Calculated properties

With PBE, we obtain for RuH [Fm-3m] a ΔEf of 0.13 eV atom⁻¹.
Calculations on BeSiO3 [Aem2] with HSE06 yield a V/N of 10.6 Å^3/atom.
Calculations on BaCd2P2 [I4/mmm] with r2SCAN+rVV10 yield a crystal density of 5.75 g/cm3, an energy above the lowest-energy combination of other phases of 75 meV/atom and an atomisation energy per atom of 3.08 eV atom⁻¹.
With HSE06, we obtain for hexagonal CdTe a calculated minimum vertical band gap of 1.599 eV. In the lab, CdTe (wurtzite, P63mc) shows a band gap of 1.53 eV (nanostructure, micro-photoluminescence).
With LDA, we obtain for B19 WIr ((001)-plane biaxial strain: +1.5%, cell clamped out of plane) an average DOS within approximately ±0.2 eV of the Fermi level of 0.621 states/eV per atom and an average Fermi velocity of 5.796 10⁵ m/s.
Calculations on Mg3LuSc2 [P-3m1] with rev-vdW-DF2 (remark: doubtful: the cell isn't fully relaxed) yield a ΔEf of -0.01 eV atom⁻¹.
Calculations on ordered In0.5Al0.5P [P-4m2] (uniaxial [100] strain of -1.2%) with PBEsol yield a lowest optical phonon frequency at Γ (imaginary shown as negative) of 95.32 cm^-1, a κl,avg (300 K) of 34.08 W/m-K, a lattice contribution to the thermal conductivity normal to the c axis at 300 K of 37.23 W/m-K, a lattice thermal conductivity in the c direction at 300 K of 27.78 W/m-K and a directionally averaged lattice thermal conductivity at 300 K without isotope scattering of 34.17 W/m-K.
With r2SCAN+rVV10, we obtain for LiLaTe2 [R-3m] a crystal density of 5.30 g/cm3, an energy above the lowest-energy combination of other phases of 33 meV/atom and an atomisation energy per atom of 4.30 eV atom⁻¹.
Calculations on VSO3 [Pnma] with PBE yield a crystal density of 3.85 g/cm3, an energy above the lowest-energy combination of other phases of 458 meV/atom and an atomisation energy per atom of 4.88 eV atom⁻¹.
Calculations on LaYCu2O4 [P2/m] with MACE-MPA-0 (machine-learned potential) yield an elastic Debye temperature θD of 343.9 K.
Calculations on L-SbOF with r2SCAN+D4 yield a crystal density of 4.74 g/cm3.
With r²SCAN, we obtain for ordered Hf0.2Zr0.8N [C2/m] (strained +4.5% in shear between [010] and [100]) an average DOS within approximately ±0.2 eV of the Fermi level of 0.325 states/eV per atom, a ΔE vs. the undeformed cell of 15.61 meV/atom and a τ of 9.339 GPa.
With r2SCAN+rVV10, we obtain for Zn4In3N5F2 [I-4m2] a ΔEf of -0.63 eV atom⁻¹.
With r2SCAN+U, we obtain for Rb2MoF6 [I4/mmm] a calculated direct gap Eg^dir of 2.00 eV.
Calculations on Fe2VO5 [Cmc21] with r2SCAN+U yield a largest atomic magnetic moment of 3.91 μB, a Js of 0.00 T and a min(E_non-FM) − EFM of -97 meV per magnetic atom.
With r2SCAN+rVV10, we obtain for Bi2AlSe2BrCl4 [P-1] a crystal density of 4.94 g/cm3, an energy above the lowest-energy combination of other phases of -3 meV/atom and an atomisation energy per atom of 3.28 eV atom⁻¹.